compound & space group & case & measured & theory & atomic volume [Å3/atom] \\
\hline
orthorhombic cesium lead tribromide & Pnma & uniaxially strained by +0.8% along [001] & unstrained CsPbBr3 (Pnma): volume = 39.66 Å³/atom (293 K, diffraction) & PET-OMat-S (machine-learned potential) & 40.6 \\
CaB₂SiO₆ & R3̄ & biaxial ε∥ = +1%, (112̄0) plane & - & PBEsol & 9.5 \\
Sn₄LiRb₂ & P1̄ & - & - & r2SCAN & 36.4 \\
In₂ZnTe₂Se₂ & C2 & - & - & LDA & 29.1 \\
GeV₂O₆ & P4₂/mnm & - & - & r2SCAN+U & 9.6 \\
Ga₃InP₃As & Cm & - & - & PET-OMAD-S (machine-learned potential) & 22.0 \\
fluorite-type nickel disilicide & - & biaxial ε∥ = +2.25%, (110) plane & unstrained NiSi2 (Fm-3m): volume = 13.17 Å³/atom (diffraction) & PBEsol & 13.4 \\
ScNa₂Cl₅ & Cmcm & - & - & r2SCAN+rVV10 & 27.2 \\